crystal; space group; case; theory; result; experiment
Tm2O3; C2/m; -; DFT-PBEsol; E_form -3.72 eV atom⁻¹; Tm2O3 (Ia-3): formation enthalpy -1889.9 kJ/mol, or -3.9175 eV/atom (298 K)
ThNi2B2C; I4/mmm; -; DFT (r2SCAN); E_form -0.51 eV atom⁻¹; -
Sr3CoO5; P-3; -; DFT (r2SCAN); magnetic moment per atom 0.00 μB/atom; -
LiI; Fm-3m; -; DFT-PBE; bulk elastic modulus 20 GPa; bulk modulus 17.3 GPa (ultrasonic)
K2SnTe5; I4/mcm; -; r2SCAN+rVV10; "density 5.03 g cm⁻³; energy relative to competing phases -20 meV/atom; cohesive energy per atom 2.88 eV atom⁻¹"; density 5.02 g/cm³ (tetragonal, X-ray density)
Mg2Rh5GaB2; P4/mbm; -; DFT (r2SCAN); "density 8.57 g cm⁻³; energy relative to competing phases -81 meV/atom; cohesive energy per atom 5.29 eV atom⁻¹; DOS at EF 0.25 per eV per atom"; -
HoRu2Si2; I4/mmm; -; DFT (r2SCAN); E_form -0.97 eV atom⁻¹; -
Hf3ZrN4Cl4; Cm; sheet, 1 layer; PBE+D3(BJ); cleavage energy Ecl 0.29 J/m2; -
Zn7Mn2O9; Cm; -; r2SCAN+U; atomic volume 12.1 Å³/atom; -
CaFeO3; Pnma; -; r2SCAN+U; "largest atomic magnetic moment 3.65 μB; μ_0M_s 0.87 T; absolute value of the spin polarization at EF 100 %; energy change from FM to the most stable non-FM ordering 15 meV per magnetic atom"; ordered moment 3.5 μB (for Fe, the larger of two Fe moments, in a spiral model, at 15 K, by neutron diffraction, on a powder)
Na3Mo2Cl9; R32; -; DFT-PBE; E_form -1.31 eV atom⁻¹; -
LuNi2Ga2; I4/mmm; -; PET-OMat-S (machine-learned potential); "elastic stiffness c44 46.79 GPa; Hill-averaged Poisson ratio 0.388"; -
GaSnO(BO3); Pnma; -; r2SCAN+rVV10; E_form -2.14 eV atom⁻¹; -
Ca2AcP2; I4/mmm; -; DFT (r2SCAN); magnetic moment per atom 0.00 μB/atom; -
GaAuPdSn; P3m1; -; SevenNet-l3i5 (machine-learned potential); minimum optical phonon frequency ω_min at the Γ point (imaginary modes negative) 59.45 cm^-1; -
ThCu2P2; P-3m1; -; DFT (r2SCAN); magnetic moment per atom 0.00 μB/atom; -
CaY3Au4; Im-3m; -; DFT-PBE; E_form -0.86 eV atom⁻¹; -
LaFe2O6; P-31m; -; DFT (r2SCAN); atomic volume 12.0 Å³/atom; -
CdSb; Immm; -; DFT (r2SCAN); E_form 0.04 eV atom⁻¹; CdSb (Pbca): formation enthalpy -15.1 kJ/mol (298 K)
FePdF6; R-3; -; DFT (r2SCAN); atomic volume 12.7 Å³/atom; -
BaPtSn2Sb; I4mm; -; DFT (r2SCAN); magnetic moment per atom 0.00 μB/atom; -
KMn3O6; Cm; -; DFT (r2SCAN); atomic volume 14.0 Å³/atom; -
NaGaTe2; I4/mcm; -; r2SCAN, of the electrons alone, at long wavelengths; "Δn 0.481; optical index n 2.891"; -
Li2MgGa; F-43m; -; DFT (r2SCAN); "density 2.62 g cm⁻³; energy relative to competing phases 8 meV/atom; cohesive energy per atom 2.18 eV atom⁻¹; DOS at EF 0.28 per eV per atom"; -
AlTeBr3Cl4; P3; -; r2SCAN+D4; calculated energy gap 2.59 eV; -
BaCuP7; P21; -; DFT (r2SCAN); "density 3.04 g cm⁻³; energy relative to competing phases 102 meV/atom; cohesive energy per atom 3.65 eV atom⁻¹"; -
ZrIrPt; Pnma; -; DFT-PBEsol; E_form -0.85 eV atom⁻¹; -
MnFeO3; P-1; -; r2SCAN+U+rVV10; "largest atomic magnetic moment 3.87 μB; μ_0M_s 0.23 T; energy change from FM to the most stable non-FM ordering -153 meV per magnetic atom"; -
WNbC2; Pmm2; with the lattice vectors of WVC2; DFT (r2SCAN); "electronic density of states near the Fermi level (within about 0.2 eV) 0.513 states/eV per atom; ⟨vF⟩ 4.217 10⁵ m/s; direction-averaged Drude plasma frequency 5.528 eV; ⟨ρλ⟩ (orientational average) 8.281 10⁻¹⁶ Ω m²"; -
CaF2-type PtGa2; -; -3% (110) biaxial strain; DFT (r2SCAN); atomic volume 17.0 Å³/atom; unstrained PtGa2 (Fm-3m): volume 17.21 Å³/atom (diffraction)
Ba2SiOS3; P21/m; -; DFT-PBE; atomic volume 25.2 Å³/atom; -
(11-1)-oriented monoclinic ScOF surface; P21/c; -; DFT (r2SCAN); specific surface energy 0.91 J/m2; -